- SiGe in F-43m, Cu_{i} diffusion, ordered zinc-blende, 1+ charge state: HSE06 (remark: The lowest form's or the saddle's largest moves, in the smaller cell and then in HSE06, add up to over 0.8 Å, so HSE06's value is less sure) migration barrier for 3D percolation 0.18 eV
- RbK3In2I6 in C2/m: r2SCAN+rVV10 minimum K–I interatomic distance 3.45 Å, minimum In–I interatomic distance 3.47 Å, minimum Rb–I interatomic distance 3.58 Å
- Pd3S in Cmcm: r2SCAN bulk elastic modulus 126 GPa
- PbBiO2Cl in Cmcm: r2SCAN theoretical min. direct gap 2.58 eV, theoretical band gap with SOC 2.38 eV; vs measured: optical gap 2.45 eV (at an unstated temperature, by diffuse reflectance, on a powder)
- Zr4CrO8 in P21212, double counting: following, bands: pbesol, kelvin: 600: PBEsol+DMFT at 600 K magnetic-ion contribution to the states at the poorer edge of the DMFT gap (0 if there is no gap or a wide band sets it) 0.00 %
- GaZnCd4N2 in P-6m2: MS0 electronic density of states near the Fermi level (within about 0.2 eV) 0.317 states/eV per atom
- cubic Ca3SnO(110) on rhombohedral KLuS2(10-14): r2SCAN+rVV10 interface separation energy 0.548 J/m^2, shortest distance across the interface 2.71 Å, interface dipole barrier 0.0639 eV
- monoclinic NaSbS2 in C2/c, holes: HSE06 with spin–orbit coupling maximum PF/τ at 600 K with a Seebeck coefficient of at least 100 μV/K in magnitude 7.9 ×10¹⁰ W/(m K² s), maximum PF/τ at 900 K with a Seebeck coefficient of at least 100 μV/K in magnitude 18 ×10¹⁰ W/(m K² s)
- SnCuAsS4 in Imma: r2SCAN with spin–orbit coupling (remark: The undoped crystal's own electrons and holes change the coefficient by 10 μV/K or more up to 10¹⁸ per cm³ at 300 K, up to 10¹⁹ at 600 K and up to 10²⁰ at 900 K, and the second set's often at heavier doping and lower temperature too. Those values, of which some even have their sign reversed, hang on the gap, and on giving electrons and holes the same relaxation time. r2SCAN usually makes a gap too narrow. HSE06 gives these bands a gap of 0.66 eV) intrinsic c-axis conductivity per unit relaxation time (σc/τ) at T = 300 K 0.0076 ×10¹⁸ per Ω m s, intrinsic c-axis conductivity per unit relaxation time (σc/τ) at T = 600 K 0.41 ×10¹⁸ per Ω m s, intrinsic c-axis conductivity per unit relaxation time (σc/τ) at T = 900 K 2.1 ×10¹⁸ per Ω m s
- Cu4TeSe5 in Pmmn, I substituting for Se (next to 4 Cu), 1 in 20: PET-OMat-S (machine-learned potential) energy of substitution 0.2 eV
- Mg2Ca4Ba in Cmmm: r2SCAN ωp 3.30 eV, rms electron group velocity at EF 4.00 ×10⁵ m/s, ρλ 19.4 ×10⁻¹⁶ Ω m², plasma frequency along the direction where it is lowest 3.20 eV, maximum plasma frequency 3.43 eV, ρλ along the most favorable axis 18.3 ×10⁻¹⁶ Ω m²
- CsCd2MnI8 in P-1: r2SCAN+U+rVV10 total magnetic moment per atom 0.3 μB per atom